Measured properties

In the laboratory, CrSi2 (P6422, Z = 3, polycrystal, X-ray diffraction) shows a cell volume V of 108 Å³.
In the laboratory, Na2Sb4O7 (C2/c, Z = 4, diffraction) shows a cell volume V of 916 Å³.
In the laboratory, Li2O (Fm-3m, 12 atoms per cell, diffraction) shows a cell volume V of 98 Å³.
In the laboratory, NaZr2P3O12 (NASICON type, R-3c, hexagonal axes, Z = 6, 295 K) shows a cell volume V of 1530 Å³.
In the laboratory, FePt3 (AuCu3 I type (L1_2), Pm-3m, 4 atoms per cell) shows a cell volume V of 57 Å³.
In the laboratory, C5H8O5 (C2, Z = 4, 173 K, diffraction) shows a cell volume V of 652 Å³.
In the laboratory, CuH14C6O8 (P21/c, Z = 2, 292 K, diffraction) shows a cell volume V of 505 Å³.
In the laboratory, NdRhO3 (Pnma, 20 atoms per cell, synchrotron X-ray powder diffraction) shows a cell volume V of 240 Å³.
In the laboratory, SmV2IO9 (Pbcm, Z = 4, 100 K, diffraction) shows a cell volume V of 714 Å³.
According to lab measurements, Gd10RuAl3 (P63/mmc, Z = 2, X-ray diffraction) has a cell volume V of 769 Å³.
In the laboratory, NaNbO3 (cubic perovskite, Pm-3m, Z = 1) shows a cell volume V of 61 Å³.
According to lab measurements, KTaO3 (perovskite, Pm-3m, 5 atoms per cell, cubic or pseudocubic cell) has a cell volume V of 63 Å³.
According to lab measurements, La3TiCl5O4 (Pnma, Z = 4, single crystal, single-crystal structure determination) has a cell volume V of 1000 Å³.
In the laboratory, NaBO2 (R-3c, hexagonal axes, Z = 18, diffraction) shows a cell volume V of 798 Å³.
In the laboratory, Au2Bi (C15 (Cu2Mg type), Fd-3m, Z = 8, diffraction) shows a cell volume V of 504 Å³.
According to lab measurements, Nd4MnSe6O (P63mc, 24 atoms per cell, 153 K, X-ray diffraction) has a cell volume V of 550 Å³.
According to lab measurements, HgTe (zincblende, F-43m, 8 atoms per cell, 300 K) has a cell volume V of 270 Å³.
According to lab measurements, In2Mo6Te6 (P63/m, 14 atoms per cell) has a cell volume V of 349 Å³.
According to lab measurements, CaPt5 (P6/mmm, 6 atoms per cell) has a cell volume V of 107 Å³.
According to lab measurements, MgSiO3 (ilmenite, R-3, hexagonal axes, 30 atoms per cell) has a cell volume V of 261 Å³.
In the laboratory, C8H6AgF6N4OPS (Cm, Z = 2, 273 K, diffraction) shows a cell volume V of 632 Å³.
In the laboratory, Ti2Cu3 (P4/nmm, Z = 2, diffraction) shows a cell volume V of 137 Å³.
In the laboratory, AgCrO2 (R-3m, hexagonal axes, 12 atoms per cell, 295 K, powder XRD) shows a cell volume V of 143 Å³.
According to lab measurements, RhO2 (P42/mnm, Z = 2, powder) has a cell volume V of 62 Å³.